Calculated properties

## YAlTe2 [Pm]
r2SCAN+rVV10 results
energy above hull (E_hull): 85 meV/atom
E_coh per atom: 4.35 eV atom⁻¹
crystallographic density Dx: 5.82 g/cm³
spin-orbit-corrected formation energy per atom: -1.070 eV atom⁻¹

## S [P3_221], +0.75% [0001] uniaxial strain
HSE06+D3 results
remark: without LO-TO splitting
highest optical phonon frequency at Γ: 522 cm^-1
experimental value: unstrained S (Fddd): highest zone-centre phonon 476.8 cm⁻¹ (vibrational spectroscopy below 20 K)

## Ba4InNb3O12 [Im-3m]
DFT (r2SCAN) results
average volume per atom: 14.1 Å³/atom

## C15H12N2O2 [P21]
r2SCAN+rVV10 results
avg. Bader charge (C): 0.22 e
avg. Bader charge (H): 0.07 e
avg. Bader charge (O): -1.19 e
avg. Bader charge (N): -0.83 e

## YScZn2 [P4/mmm]
DFT (r2SCAN) results
unscreened Drude plasma frequency ħω_p: 3.93 eV
minimum Drude plasma frequency over polarization directions: 2.77 eV
ħω of the lowest plasmon: 13.00 eV
solar absorptance αs (opaque): 48 %
fraction of daylight transmitted by a 10-nm-thick film: 28 %
spectral extent of optical hyperbolicity: 0.00 eV

## ordered Sr0.8Ba0.2S [I4/mmm]
PET-MAD-S 1.6 (machine-learned potential) results
lowest Γ-point phonon frequency excluding acoustic modes (imaginary reported as negative): 49.47 cm^-1
orientation-averaged phonon thermal conductivity at 300 K: 6.493 W/(m·K)
basal-plane (⊥ c) lattice thermal conductivity at T = 300 K: 7.300 W/(m·K)
directionally averaged lattice thermal conductivity at 300 K without isotope scattering: 6.529 W/(m·K)

## Ba6OSe3S2 [C2/m]
r2SCAN with spin–orbit coupling results
energy separation of the spin-split valence bands: 0.00 meV
valence-band spin-splitting coefficient α: 0.00 eV Å
spin-splitting energy ΔE (CB): 0.00 meV
SOC-induced spin-splitting parameter α (conduction band): 0.00 eV Å

## InLaO3 [P6_3/mmc], -3% [11-20] uniaxial strain
DFT (r2SCAN) results
ε(0): 19.3
experimental value: unstrained InLaO3 (orthorhombic perovskite, Pnma): static permittivity 23.7 (single crystal)